At the DFT (r2SCAN) level, tetragonal LaCo₂B₂ in I4/mmm shows an a-axis resistivity at room temperature of 26 μΩ·cm and a resistivity ρc at room temperature of 19 μΩ·cm. When it is measured, the resistivity is 70 μΩ cm (polycrystal, 300 K, DC four-probe).
According to AFQMC, cubic ordered Al₀.₇₅In₀.₂₅N in P4̄3m has a cohesive energy Ec of 5.256 eV per atom.